* tetragonal RbMnSe<sub>2</sub> (I-4m2, no. 119): r2SCAN+rVV10 average volume per atom 28 Å3/atom
* rhombohedral Bi<sub>2</sub>TeO<sub>6</sub> (R-3, no. 148): r2SCAN+D3 net magnetization 0.0 μB per atom
* BiAsO4 (I41/amd): HSE06 computed minimum direct band gap 4.81 eV
* orthorhombic RbAgFeF<sub>6</sub> (Pmmm, no. 47): r2SCAN+U theoretical density 4.17 g/cm3, energy relative to competing phases 39 meV atom⁻¹, density of states at the Fermi level 0.12 per eV per atom
* CsCl-type TiRu, at 6 GPa: PBEsol unit cell dimension a 3.020 Å, theoretical density 8.981 g/cm3, mean distance to the closest neighbouring atom 2.615 Å, shortest Ti–X distance (X in the first shell) 2.615 Å, maximum distance from Ti to its first-shell neighbors 2.615 Å, volumetric change -2.398 % [measured: TiRu (Pm-3m) at ambient pressure: a = 3.07 Å (diffraction)]
* AgRu3 (I4/mmm): PET-OMat-S (machine-learned potential) average volume per atom 15 Å3/atom
* trigonal Si<sub>2</sub>B<sub>11</sub>O<sub>10</sub>S<sub>7</sub> (P-3, no. 147): r2SCAN net magnetization 0.0 μB per atom
* orthorhombic EuCuSn<sub>2</sub> (Cmcm, no. 63): r2SCAN E<sub>f</sub> -0.5 eV/atom
* hexagonal Al<sub>3</sub>BC (P6<sub>3</sub>/mmc, no. 194): r2SCAN theoretical density 2.80 g/cm3, energy relative to competing phases 159 meV atom⁻¹, cohesive energy (E<sub>coh</sub>) 4.95 eV/atom, density of states at the Fermi level 0.11 per eV per atom
* rhombohedral RbN<sub>3</sub> (R-3m, no. 166): PBEsol static relative permittivity 5
* monoclinic Li<sub>3</sub>InCl<sub>6</sub>: r2SCAN+rVV10 average volume per atom 20 Å3/atom
* monoclinic ZnMnO<sub>2</sub>(OH)<sub>2</sub> (Pm, no. 6): r2SCAN+rVV10 average volume per atom 9 Å3/atom